Simulation summary

At the GGA-PBEsol level, khatyrkite (Al₂Cu) shows a min. optical phonon freq. at Γ (imag. as negative) of 145.7 cm^-1, a linear CTE α_avg (300 K) of 14.77 ppm/°C, a linear thermal expansivity normal to the c-axis at room temperature of 12.12 ppm/°C, a linear thermal expansion coefficient parallel to the c axis at room temperature of 20.07 ppm/°C, an average Grüneisen parameter at room temperature of 1.821 and a constant-pressure heat capacity at room temperature of 70.92 J/(mol K). In the lab, it shows a linear thermal expansion coefficient of 16.1 10⁻⁶/K and a heat capacity of 73.56 J/(mol K) (290 to 373 K, mean over 17-100 C).
At the PET-OMAD-S (machine-learned potential) level, SiN2 (space group Pa-3) shows a min. optical phonon freq. at Γ (imag. as negative) of 400.9 cm^-1, a linear CTE α_avg (300 K) of 3.660 ppm/°C, an average Grüneisen parameter at room temperature of 1.349, a constant-pressure heat capacity at room temperature of 36.39 J/(mol K) and an entropy (298.15 K) of 18.498 J/(mol K).
At the r²SCAN level, yttrium scandate (YScO₃) (space group R3c) shows a min. optical phonon freq. at Γ (imag. as negative) of 168.7 cm^-1, a linear CTE α_avg (300 K) of 5.781 ppm/°C, a linear thermal expansivity normal to the c-axis at room temperature of 5.808 ppm/°C, a linear thermal expansion coefficient parallel to the c axis at room temperature of 5.729 ppm/°C, an average Grüneisen parameter at room temperature of 1.037 and a constant-pressure heat capacity at room temperature of 98.75 J/(mol K).
According to r²SCAN, RuPdSi (space group F-43m) has a min. optical phonon freq. at Γ (imag. as negative) of 224.0 cm^-1, a linear CTE α_avg (300 K) of 6.828 ppm/°C, an average Grüneisen parameter at room temperature of 1.696, a constant-pressure heat capacity at room temperature of 68.76 J/(mol K) and an entropy (298.15 K) of 81.57 J/(mol K).
At the GGA-PBEsol level, VRuRhPt (space group Pmmm) shows a min. optical phonon freq. at Γ (imag. as negative) of 57.71 cm^-1, a linear CTE α_avg (300 K) of 8.187 ppm/°C, an average Grüneisen parameter at room temperature of 2.521, a constant-pressure heat capacity at room temperature of 97.28 J/(mol K) and an entropy (298.15 K) of 125.76 J/(mol K).
According to r²SCAN, HgInAsSe (space group R3m) has a min. optical phonon freq. at Γ (imag. as negative) of 26.07 cm^-1, a linear CTE α_avg (300 K) of 6.354 ppm/°C, an average Grüneisen parameter at room temperature of 0.734, a constant-pressure heat capacity at room temperature of 96.48 J/(mol K) and an entropy (298.15 K) of 177.00 J/(mol K).
At the r²SCAN level, ScAuIn (space group F-43m) shows a min. optical phonon freq. at Γ (imag. as negative) of 130.9 cm^-1, a linear CTE α_avg (300 K) of 11.05 ppm/°C, an average Grüneisen parameter at room temperature of 1.704, a constant-pressure heat capacity at room temperature of 75.39 J/(mol K) and an entropy (298.15 K) of 121.26 J/(mol K).
At the PET-OMAD-S (machine-learned potential) level, HfZr₂GeO₈ (space group C2/m) shows a min. optical phonon freq. at Γ (imag. as negative) of 78.96 cm^-1, a linear CTE α_avg (300 K) of 4.963 ppm/°C, an average Grüneisen parameter at room temperature of 1.111, a constant-pressure heat capacity at room temperature of 231.6 J/(mol K) and an entropy (298.15 K) of 225.4 J/(mol K).
At the GGA-PBEsol level, TiNbC₂ (space group P-6m2) shows a min. optical phonon freq. at Γ (imag. as negative) of 285.3 cm^-1, a linear CTE α_avg (300 K) of 3.637 ppm/°C, a linear thermal expansivity normal to the c-axis at room temperature of 2.804 ppm/°C, a linear thermal expansion coefficient parallel to the c axis at room temperature of 5.304 ppm/°C, an average Grüneisen parameter at room temperature of 1.045 and a constant-pressure heat capacity at room temperature of 71.64 J/(mol K).
At the GGA-PBEsol level, beryllium selenide (BeSe) (space group P4₂/mnm) shows a min. optical phonon freq. at Γ (imag. as negative) of 37.91 cm^-1, a constant-pressure heat capacity at room temperature of 39.98 J/(mol K) and an entropy (298.15 K) of 45.36 J/(mol K).
According to r²SCAN, silicon carbide (SiC) (space group Pnnm) has a min. optical phonon freq. at Γ (imag. as negative) of 205.9 cm^-1, a linear CTE α_avg (300 K) of 2.335 ppm/°C, an average Grüneisen parameter at room temperature of 0.680, a constant-pressure heat capacity at room temperature of 28.30 J/(mol K) and an entropy (298.15 K) of 18.112 J/(mol K). Experimentally, SiC (alpha, P63mc) has a heat capacity of 26.8 J/(mol K) (ceramic, 298 K, sintered, drop calorimeter). Experimentally, SiC (phase not stated) has a linear thermal expansion coefficient of 4.5 10⁻⁶/K and a Grüneisen parameter of 0.76 (high-temperature value, thermal expansion). Experimentally, SiC (α, P63mc) has a standard entropy of 16.6 J/(mol K) (298 K).
According to GGA-PBEsol, CaCuP (space group P6₃/mmc) has a min. optical phonon freq. at Γ (imag. as negative) of 103.9 cm^-1, a linear CTE α_avg (300 K) of 12.76 ppm/°C, an average Grüneisen parameter at room temperature of 1.371, a constant-pressure heat capacity at room temperature of 70.17 J/(mol K) and an entropy (298.15 K) of 88.14 J/(mol K).
At the PET-OMAD-S (machine-learned potential) level, In2S3 (space group C2/m) shows a min. optical phonon freq. at Γ (imag. as negative) of 45.65 cm^-1, a linear CTE α_avg (300 K) of 16.50 ppm/°C, an average Grüneisen parameter at room temperature of 1.248, a constant-pressure heat capacity at room temperature of 118.25 J/(mol K) and an entropy (298.15 K) of 168.30 J/(mol K). Experimentally, In2S3 (I41/amd) has a heat capacity of 118 J/(mol K) (298.15 K, evaluated compilation). Experimentally, In2S3 (SOL-A) has a standard entropy of 39.1 cal/(mol K) (298 K). Experimentally, In2S3 (tetragonal beta, ordered-vacancy defect spinel, I41/amd) has a linear thermal expansion coefficient of 6.7 10⁻⁶/K (along c, 309 to 704 K, temperature-dependent synchrotron powder XRD).
At the GGA-PBEsol level, GeSi₅C₆ (space group Pmm2) shows a min. optical phonon freq. at Γ (imag. as negative) of 169.8 cm^-1, a linear CTE α_avg (300 K) of 2.443 ppm/°C, an average Grüneisen parameter at room temperature of 0.712, a constant-pressure heat capacity at room temperature of 169.9 J/(mol K) and an entropy (298.15 K) of 117.42 J/(mol K).
According to r²SCAN, B₂AsBi (space group P-4m2) has a min. optical phonon freq. at Γ (imag. as negative) of 132.1 cm^-1, a linear CTE α_avg (300 K) of 5.423 ppm/°C, a linear thermal expansivity normal to the c-axis at room temperature of 5.560 ppm/°C, a linear thermal expansion coefficient parallel to the c axis at room temperature of 5.151 ppm/°C, an average Grüneisen parameter at room temperature of 0.934 and a constant-pressure heat capacity at room temperature of 75.28 J/(mol K).
At the PET-OMAD-S (machine-learned potential) level, molybdenum monoarsenide (MoAs) (space group P-6m2) shows a min. optical phonon freq. at Γ (imag. as negative) of 276.2 cm^-1, a linear CTE α_avg (300 K) of 7.531 ppm/°C, a linear thermal expansivity normal to the c-axis at room temperature of 8.283 ppm/°C, a linear thermal expansion coefficient parallel to the c axis at room temperature of 6.029 ppm/°C, an average Grüneisen parameter at room temperature of 1.668 and a constant-pressure heat capacity at room temperature of 46.28 J/(mol K).
At the r²SCAN level, Au₂CdSiTe₄ (space group I-42m) shows a min. optical phonon freq. at Γ (imag. as negative) of 11.76 cm^-1, a linear CTE α_avg (300 K) of 7.152 ppm/°C, an average Grüneisen parameter at room temperature of 0.872, a constant-pressure heat capacity at room temperature of 192.96 J/(mol K) and an entropy (298.15 K) of 385.52 J/(mol K).
At the PET-OMAD-S (machine-learned potential) level, Au₂Ag (space group Immm) shows a min. optical phonon freq. at Γ (imag. as negative) of 69.43 cm^-1, a linear CTE α_avg (300 K) of 15.51 ppm/°C, an average Grüneisen parameter at room temperature of 2.691, a constant-pressure heat capacity at room temperature of 76.08 J/(mol K) and an entropy (298.15 K) of 137.76 J/(mol K).
According to PET-OMAD-S (machine-learned potential), RhAsSe (space group P2₁3) has a min. optical phonon freq. at Γ (imag. as negative) of 110.3 cm^-1, a linear CTE α_avg (300 K) of 8.234 ppm/°C, an average Grüneisen parameter at room temperature of 1.512, a constant-pressure heat capacity at room temperature of 70.02 J/(mol K) and an entropy (298.15 K) of 86.70 J/(mol K).
According to GGA-PBEsol, half-Heusler LiMgSb has a min. optical phonon freq. at Γ (imag. as negative) of 219.2 cm^-1, a linear CTE α_avg (300 K) of 15.75 ppm/°C, an average Grüneisen parameter at room temperature of 1.163, a constant-pressure heat capacity at room temperature of 69.96 J/(mol K) and an entropy (298.15 K) of 93.42 J/(mol K).
According to PET-OMAD-S (machine-learned potential), MoNi2 (space group P6/mmm) has a min. optical phonon freq. at Γ (imag. as negative) of 115.2 cm^-1, a linear CTE α_avg (300 K) of 4.580 ppm/°C, a linear thermal expansivity normal to the c-axis at room temperature of 4.716 ppm/°C, a linear thermal expansion coefficient parallel to the c axis at room temperature of 4.307 ppm/°C, an average Grüneisen parameter at room temperature of 1.044 and a constant-pressure heat capacity at room temperature of 69.24 J/(mol K).
According to GGA-PBEsol, Ca₂Ru (space group Fm-3m) has a min. optical phonon freq. at Γ (imag. as negative) of 138.2 cm^-1, a linear CTE α_avg (300 K) of 13.93 ppm/°C, an average Grüneisen parameter at room temperature of 1.114, a constant-pressure heat capacity at room temperature of 74.91 J/(mol K) and an entropy (298.15 K) of 122.82 J/(mol K).
According to PET-OMAD-S (machine-learned potential), InAl4As4Sb (space group Imm2) has a min. optical phonon freq. at Γ (imag. as negative) of 49.14 cm^-1, a linear CTE α_avg (300 K) of 2.826 ppm/°C, an average Grüneisen parameter at room temperature of 0.342, a constant-pressure heat capacity at room temperature of 226.7 J/(mol K) and an entropy (298.15 K) of 324.6 J/(mol K).
According to GGA-PBEsol, Sr₄SeTe₃ (space group Cmmm) has a min. optical phonon freq. at Γ (imag. as negative) of 50.19 cm^-1, a mean high-frequency relative permittivity of 6.079, a linear CTE α_avg (300 K) of 15.40 ppm/°C, an average Grüneisen parameter at room temperature of 1.484, a constant-pressure heat capacity at room temperature of 199.44 J/(mol K) and an entropy (298.15 K) of 357.04 J/(mol K).
At the r²SCAN level, MgAg2Te2 (space group P-3m1) shows a min. optical phonon freq. at Γ (imag. as negative) of 58.36 cm^-1, a linear CTE α_avg (300 K) of 21.38 ppm/°C, a linear thermal expansivity normal to the c-axis at room temperature of 25.69 ppm/°C, a linear thermal expansion coefficient parallel to the c axis at room temperature of 12.75 ppm/°C, an average Grüneisen parameter at room temperature of 2.111 and a constant-pressure heat capacity at room temperature of 126.85 J/(mol K).
At the GGA-PBEsol level, MoP (space group Pnma) shows a min. optical phonon freq. at Γ (imag. as negative) of 162.8 cm^-1, a linear CTE α_avg (300 K) of 6.398 ppm/°C, an average Grüneisen parameter at room temperature of 1.612, a constant-pressure heat capacity at room temperature of 44.32 J/(mol K) and an entropy (298.15 K) of 45.34 J/(mol K).
According to GGA-PBEsol, Nb₂Si (space group I4/mcm) has a min. optical phonon freq. at Γ (imag. as negative) of 139.3 cm^-1, a linear CTE α_avg (300 K) of 5.646 ppm/°C, an average Grüneisen parameter at room temperature of 1.474, a constant-pressure heat capacity at room temperature of 68.04 J/(mol K) and an entropy (298.15 K) of 77.25 J/(mol K).
According to r²SCAN, La₂AsTe (space group P4/mmm) has a min. optical phonon freq. at Γ (imag. as negative) of 68.14 cm^-1, a linear CTE α_avg (300 K) of 11.14 ppm/°C, a linear thermal expansivity normal to the c-axis at room temperature of 11.48 ppm/°C, a linear thermal expansion coefficient parallel to the c axis at room temperature of 10.47 ppm/°C, an average Grüneisen parameter at room temperature of 1.696 and a constant-pressure heat capacity at room temperature of 100.04 J/(mol K).
At the PET-OMAD-S (machine-learned potential) level, NiCu₂In (space group P4/mmm) shows a min. optical phonon freq. at Γ (imag. as negative) of 122.9 cm^-1, a linear CTE α_avg (300 K) of 17.27 ppm/°C, an average Grüneisen parameter at room temperature of 2.362, a constant-pressure heat capacity at room temperature of 98.76 J/(mol K) and an entropy (298.15 K) of 141.92 J/(mol K).
At the PET-OMAD-S (machine-learned potential) level, A15 Nb₃Bi shows a min. optical phonon freq. at Γ (imag. as negative) of 80.41 cm^-1, a linear CTE α_avg (300 K) of 8.873 ppm/°C, an average Grüneisen parameter at room temperature of 2.008, a constant-pressure heat capacity at room temperature of 97.00 J/(mol K) and an entropy (298.15 K) of 142.36 J/(mol K).
According to r²SCAN, TiRuNiAl (space group P4mm) has a min. optical phonon freq. at Γ (imag. as negative) of 173.1 cm^-1, a linear CTE α_avg (300 K) of 8.139 ppm/°C, a linear thermal expansivity normal to the c-axis at room temperature of 6.568 ppm/°C, a linear thermal expansion coefficient parallel to the c axis at room temperature of 11.28 ppm/°C, an average Grüneisen parameter at room temperature of 1.720 and a constant-pressure heat capacity at room temperature of 92.04 J/(mol K).
At the GGA-PBEsol level, InAl₅Sb₆ (space group C222) shows a min. optical phonon freq. at Γ (imag. as negative) of 46.67 cm^-1, a linear CTE α_avg (300 K) of 3.962 ppm/°C, an average Grüneisen parameter at room temperature of 0.486, a constant-pressure heat capacity at room temperature of 276.8 J/(mol K) and an entropy (298.15 K) of 420.5 J/(mol K).